Simulation summary

- Sr<sub>2</sub>BeS<sub>3</sub> (Pnma): HSE magnetic moment 0.00 μB/atom
- Pa2CoC2 (I4/mmm): r²SCAN magnetic moment 0.00 μB/atom
- LiAsTeO<sub>6</sub> (R3): r²SCAN magnetic moment 0.00 μB/atom
- Bi2CoSnO6 (P21/c): r2SCAN+U magnetic moment 0.00 μB/atom
- AuTcBr6 (C2/m): r2SCAN+rVV10 magnetic moment 0.00 μB/atom
- Sc<sub>4</sub>CSb<sub>2</sub>N (P-3m1): r²SCAN magnetic moment 0.00 μB/atom
- D024 ZrPd<sub>3</sub>: r2SCAN+rVV10 magnetic moment 0.00 μB/atom
- NaCaPuCl<sub>6</sub> (P-31c): r2SCAN+U magnetic moment 0.56 μB/atom
- L10 CoPt (P4/mmm): r²SCAN magnetic moment 1.23 μB/atom [lab value: net moment = 1.2 μB/atom]
- ZnRuSbO<sub>6</sub> (P4<sub>2</sub>nm): r²SCAN magnetic moment 0.00 μB/atom
- Cr<sub>2</sub>OSBr<sub>2</sub> (Pmmn), at 1 GPa: mBEEF magnetic moment 1.00 μB/atom
- Th<sub>2</sub>HfZr<sub>3</sub>Se<sub>6</sub>S<sub>6</sub> (Pm): r2SCAN+rVV10 magnetic moment 0.00 μB/atom